PET-MAD, harmonic (on a structure that the potential relaxed and DFT didn't) run on Li4BN5 (space group No. 123) finished: first phononic band gap edge ratio from a machine-learned interatomic potential (upper/lower, 1 when there is no gap) = 1.55, vibrational zero-point energy calculated with a machine learning force field = 98.4 meV/atom, harmonic lattice entropy at 298 K from ML force field phonons = 154 J/(mol K), harmonic heat capacity at 298 K by a learned potential = 166 J/(mol K)
PBEsol, harmonic run on ThAu2SrO4 (space group No. 12), element: Th finished: ratio of upper to lower edge frequency of the lowest phonon band gap (PBEsol, 1 if no gap) = 1.23, phonon zero-point energy (ZPE) with the PBEsol functional = 47.4 meV/atom, S_vib (298 K, PBEsol) = 252.0 J/(mol K), constant-volume heat capacity at 298 K (PBEsol, harmonic approximation) = 168.8 J/(mol K), average Th vibrational frequency (PBEsol) = 115 cm^-1, single-axis r.m.s. vibration amplitude of thorium at 298 K calculated with the PBEsol functional = 0.138 Å
PBEsol, harmonic run on ErIr2In (space group Fm-3m) finished: ratio of upper to lower edge frequency of the lowest phonon band gap (PBEsol, 1 if no gap) = 1, phonon zero-point energy (ZPE) with the PBEsol functional = 23.2 meV/atom, S_vib (298 K, PBEsol) = 157.6 J/(mol K)
r²SCAN with the coupling to phonons run on tetragonal yttrium dicarbide (space group No. 139) finished: r2SCAN Sommerfeld coefficient = 2.74 mJ/(mol K²); vs measured: Sommerfeld coefficient 2.79 mJ/(mol K²) (by heat capacity)
PBEsol, quasi-harmonic to first order, at constant pressure, with the electrons' part, if any run on HoNa2RbBr6 (space group No. 5) finished: molar heat capacity Cp at 300 K using the PBEsol functional = 252 J/(mol K)
r²SCAN+rVV10, harmonic, at constant volume run on Cs2K2ZnP2 (space group R-3m), element: K finished: harmonic phonon specific heat Cph at 298 K using the r2SCAN functional = 167.3 J/(mol K)
PET-OMAD-S (machine-learned potential) run on c-boron nitride (BN) finished: mean coefficient of linear thermal expansion at T = 300 K = 1.788 ppm/°C, mean Gruneisen parameter ⟨γ⟩ (300 K) = 0.808, isobaric heat capacity Cp at T = 300 K = 17.088 J/(mol K), standard entropy at 298.15 K = 7.302 J/(mol K); vs measured: linear thermal expansion coefficient 3.5 10⁻⁶/K (zincblende, 273 to 673 K), heat capacity 15.97 J/(mol K) (cubic (zincblende), 300 K); BN (phase not stated): standard entropy 3.67 cal/(mol K) (298 K)
PET-OMAD-S (machine-learned potential) run on Ga3PSb2 (space group No. 44) finished: lowest optical-branch frequency at the BZ center (negative for an imaginary mode) = 55.69 cm^-1, mean coefficient of linear thermal expansion at T = 300 K = 6.726 ppm/°C, mean Gruneisen parameter ⟨γ⟩ (300 K) = 0.748, isobaric heat capacity Cp at T = 300 K = 140.28 J/(mol K), standard entropy at 298.15 K = 210.30 J/(mol K)
DFT (PBEsol) run on wurtzite ZnS (space group P63mc), started as wurtzite finished: lowest optical-branch frequency at the BZ center (negative for an imaginary mode) = 69.07 cm^-1, mean coefficient of linear thermal expansion at T = 300 K = 6.459 ppm/°C, basal-plane linear expansion coefficient α⊥ at 300 K = 6.770 ppm/°C, CTE ∥ c at 300 K = 5.836 ppm/°C, mean Gruneisen parameter ⟨γ⟩ (300 K) = 0.787, isobaric heat capacity Cp at T = 300 K = 45.20 J/(mol K); vs measured: linear thermal expansion coefficient 6.2 10⁻⁶/K (wurtzite 2H, 298 K, average coefficient); ZnS (phase not stated): Grüneisen parameter 0.63 (298 K); ZnS (sphalerite, F-43m): heat capacity 10.8 cal/(mol K) (298 K)
PBEsol, harmonic run on ZnAgTb2 (space group No. 123) finished: S_vib (298 K, PBEsol) = 189.2 J/(mol K), PBEsol-calculated frequency of the lowest-lying cell-doubling phonon (negative for an unstable mode) = 30 cm^-1, PBEsol wavenumber of the highest mode at q = 0 with no LO-TO correction = 129 cm^-1, average phonon frequency (PBEsol) = 91 cm^-1, phonon zero-point energy (ZPE) with the PBEsol functional = 17.0 meV/atom, ratio of upper to lower edge frequency of the lowest phonon band gap (PBEsol, 1 if no gap) = 1
PET-OMAD-S (machine-learned potential) run on rock-salt baria (BaO) (space group No. 225), under 3 GPa finished: mean coefficient of linear thermal expansion at T = 300 K = 13.04 ppm/°C, mean Gruneisen parameter ⟨γ⟩ (300 K) = 1.696, isobaric heat capacity Cp at T = 300 K = 47.78 J/(mol K), standard entropy at 298.15 K = 71.70 J/(mol K); vs measured: BaO (B1, Fm-3m) at ambient pressure: linear thermal expansion coefficient 17.8 10⁻⁶/K (293 to 1148 K); BaO (Fm-3m) at ambient pressure: heat capacity 47 J/(mol K) (298 K); BaO (cubic, Fm-3m) at ambient pressure: standard entropy 72.1 J/(mol K) (298 K); BaO (rock salt, Fm-3m) at ambient pressure: Grüneisen parameter 1.631 (298 K)
PBEsol, harmonic run on VTaO5 (space group No. 63) finished: ratio of upper to lower edge frequency of the lowest phonon band gap (PBEsol, 1 if no gap) = 1.34, phonon zero-point energy (ZPE) with the PBEsol functional = 71.1 meV/atom, S_vib (298 K, PBEsol) = 144.9 J/(mol K)
PBEsol, harmonic, at constant volume run on BeBaSi2Te6 (space group No. 1), element: Ba finished: constant-volume heat capacity at 298 K (PBEsol, harmonic approximation) = 229 J/(mol K)
r²SCAN, quasi-harmonic to first order, at constant pressure run on NbLi2O2F (space group No. 194) finished: r2SCAN isobaric heat capacity at 300 K = 118.8 J/(mol K)
r²SCAN+D4, harmonic run on tungstia (WO3) (space group No. 161) finished: zero-point energy (r2SCAN) = 75.2 meV/atom, r2SCAN phonon entropy Sph(298 K) = 75.2 J/(mol K), harmonic phonon specific heat Cph at 298 K using the r2SCAN functional = 72.4 J/(mol K); vs measured: WO3 (P21/c): standard entropy 75.9 J/(mol K) (298 K), heat capacity 73.8 J/(mol K) (298 K)
PBEsol, quasi-harmonic to first order, at constant pressure, with the electrons' part, if any run on CoAl3O6 (space group R3) finished: molar heat capacity Cp at 300 K using the PBEsol functional = 166 J/(mol K)
DFT (PBEsol) run on hcp Re (space group P63/mmc) finished: standard entropy at 298.15 K = 36.54 J/(mol K); vs measured: standard entropy 37.2 J/(mol K) (hcp, 298 K, marked uncertain)
DFT (PBEsol) run on A15 trivanadium silicide (V3Si) (space group No. 223) finished: lowest optical-branch frequency at the BZ center (negative for an imaginary mode) = 91.86 cm^-1, mean coefficient of linear thermal expansion at T = 300 K = 7.202 ppm/°C, mean Gruneisen parameter ⟨γ⟩ (300 K) = 1.485, isobaric heat capacity Cp at T = 300 K = 92.96 J/(mol K), standard entropy at 298.15 K = 97.16 J/(mol K); vs measured: linear thermal expansion coefficient 8 10⁻⁶/K (293 to 893 K), heat capacity 90.52 J/(mol K) (298 K, about 98% pure), standard entropy 101.46 J/(mol K) (298 K)
r²SCAN, harmonic, at constant volume run on HgSr2F6 (space group No. 189) finished: harmonic phonon specific heat Cph at 298 K using the r2SCAN functional = 204.3 J/(mol K)
PBEsol, harmonic run on Ba4BiAsO (space group I4mm) finished: S_vib (298 K, PBEsol) = 337.4 J/(mol K), PBEsol-calculated frequency of the lowest-lying cell-doubling phonon (negative for an unstable mode) = 19 cm^-1, PBEsol wavenumber of the highest mode at q = 0 with no LO-TO correction = 277 cm^-1, average phonon frequency (PBEsol) = 105 cm^-1, phonon zero-point energy (ZPE) with the PBEsol functional = 19.5 meV/atom, ratio of upper to lower edge frequency of the lowest phonon band gap (PBEsol, 1 if no gap) = 1.33
PBEsol, harmonic run on LaB2N3 (space group No. 8) finished: ratio of upper to lower edge frequency of the lowest phonon band gap (PBEsol, 1 if no gap) = 1, phonon zero-point energy (ZPE) with the PBEsol functional = 111.3 meV/atom, S_vib (298 K, PBEsol) = 82.8 J/(mol K)
r²SCAN, harmonic run on PtSrSi (space group No. 198) finished: ratio of upper to lower edge energy of the lowest-energy phonon gap with the r2SCAN meta-GGA (taken as 1 if gapless) = 1.43, zero-point energy (r2SCAN) = 32.3 meV/atom, r2SCAN phonon entropy Sph(298 K) = 107.4 J/(mol K)
DFT-LDA run on stishovite (SiO2) (space group P42/mnm), at 16 GPa finished: lowest optical-branch frequency at the BZ center (negative for an imaginary mode) = 195.4 cm^-1, mean coefficient of linear thermal expansion at T = 300 K = 2.557 ppm/°C, basal-plane linear expansion coefficient α⊥ at 300 K = 2.782 ppm/°C, CTE ∥ c at 300 K = 2.108 ppm/°C, mean Gruneisen parameter ⟨γ⟩ (300 K) = 1.003, isobaric heat capacity Cp at T = 300 K = 39.15 J/(mol K); vs measured: SiO2 (stishovite, P42/mnm) at ambient pressure: linear thermal expansion coefficient 8 10⁻⁶/K (along a, 291 to 773 K), linear thermal expansion coefficient 4.1 10⁻⁶/K (along c, 298 to 673 K), Grüneisen parameter 1.35 (298 K), heat capacity 42.93 J/(mol K) (298 K)
PBEsol, harmonic, at constant volume run on GdAg4In (space group F-43m) finished: constant-volume heat capacity at 298 K (PBEsol, harmonic approximation) = 145.8 J/(mol K)